{"compound": "BaZnO₂(0001) deposited on Al₄C₃(0001), lattice match 2", "method": "r²SCAN+rVV10", "interfacial work of separation [J/m²]": 1.94, "minimum distance across the interface d_min [Å]": 1.85, "interface dipole (ID) [eV]": -0.477}
{"compound": "monoclinic Mn₇V₅O₁₆", "space_group": "P2₁/c", "method": "r²SCAN+U", "atomic volume [Å³/atom]": 11.2}
{"compound": "alpha-bismuth oxide", "system": "structure from r2SCAN relaxation", "method": "r²SCAN with independent particles and HSE06's gap, where absorption reaches 1 per μm", "remark": "by direct transitions alone, 0.26 eV above the indirect gap", "calculated optical band gap [eV]": 3.62, "experiment": "band gap 2.8 eV (α, monoclinic)"}
{"compound": "Fe4P6ON12", "space_group": "I-43m", "method": "r²SCAN", "energy above the ground-state hull [meV/atom]": 0.0, "crystal binding energy relative to isolated atoms [eV per atom]": 4.86, "density [g/cm³]": 3.77}
{"compound": "FeSO4", "space_group": "Pnma", "method": "rev-vdW-DF2", "atomic volume [Å³/atom]": 11.8, "experiment": "volume 11.81 Å³/atom (293 K, diffraction)"}
{"compound": "malayaite (CaSnSiO₅)", "method": "r²SCAN", "pressure coefficient of the band gap dE_g/dP [meV/GPa]": 61.9, "calculated ∂Eg/∂(ln V) [eV]": -7.45, "calculated logarithmic volume derivative of the minimum direct bandgap [eV]": -7.13, "incompressibility K [GPa]": 120}
{"compound": "Na3TmBr6", "space_group": "C2", "method": "r²SCAN+rVV10", "E_form [eV per atom]": -1.93}
{"compound": "orthorhombic zinc fluoride", "space_group": "Pbcn", "system": "electrons", "method": "HSE06 with spin–orbit coupling", "600 K Seebeck coefficient when doped to 1e+18 carriers per cubic centimeter [uV/K]": -480, "600 K Seebeck coefficient when doped to 1e+19 carriers per cubic centimeter [uV/K]": -285, "600 K Seebeck coefficient when doped to 1e+20 carriers per cubic centimeter [uV/K]": -114}